{"formula": "GdFeO3", "sg": "Pnma", "xc": "rVV10", "isotropic shear modulus [GPa]": 68.1, "Young's modulus of a randomly oriented polycrystal [GPa]": 180, "Poisson's ratio (polycrystalline average)": 0.321, "c11 [GPa]": 251, "c12 [GPa]": 139, "c13 [GPa]": 126}
{"formula": "PbBi2S4", "sg": "Pnma, no. 62", "xc": "BEEF-vdW", "remark": "it relaxed far from the starting structure", "isotropic shear modulus [GPa]": 15.4, "Young's modulus of a randomly oriented polycrystal [GPa]": 39.4, "Poisson's ratio (polycrystalline average)": 0.281, "c11 [GPa]": 40.3, "c12 [GPa]": 15.5, "c13 [GPa]": 5.5}
{"formula": "forsterite (Mg2SiO4)", "sg": "Pnma, no. 62", "lab value": "shear modulus = 81 GPa (α (olivine), 300 K), Young's modulus = 198 GPa (296 K, from the bulk modulus and Poisson's ratio measured by Chung), Poisson's ratio = 0.242 (296 K, quoted from Chung)", "xc": "vdW-DF3-opt2", "isotropic shear modulus [GPa]": 79.0, "Young's modulus of a randomly oriented polycrystal [GPa]": 195, "Poisson's ratio (polycrystalline average)": 0.237, "c11 [GPa]": 193, "c12 [GPa]": 68.6, "c13 [GPa]": 64.3}
{"formula": "Ti2CS MAX phase", "lab value": "shear modulus = 125 GPa (211 MAX phase), Young's modulus = 290 GPa (hexagonal 211 MAX phase, ceramic, 300 K, ultrasonic echo-pulse), Poisson's ratio = 0.16 (ultrasonic pulse-echo sound velocities)", "xc": "AM05", "isotropic shear modulus [GPa]": 146, "Young's modulus of a randomly oriented polycrystal [GPa]": 351, "Poisson's ratio (polycrystalline average)": 0.202, "c11 [GPa]": 357, "c12 [GPa]": 105, "c13 [GPa]": 115}
{"formula": "BaB6", "sg": "Pm-3m, no. 221", "lab value": "Young's modulus = 385 GPa (298 K)", "xc": "PBE0", "isotropic shear modulus [GPa]": 140, "Young's modulus of a randomly oriented polycrystal [GPa]": 322, "Poisson's ratio (polycrystalline average)": 0.149, "c11 [GPa]": 409, "c12 [GPa]": 24.8, "c13 [GPa]": 24.8}
{"formula": "sanmartinite (ZnWO4)", "xc": "BEEF-vdW", "isotropic shear modulus [GPa]": 35.9, "Young's modulus of a randomly oriented polycrystal [GPa]": 97.7, "Poisson's ratio (polycrystalline average)": 0.360, "c11 [GPa]": 197, "c12 [GPa]": 68.5, "c13 [GPa]": 100}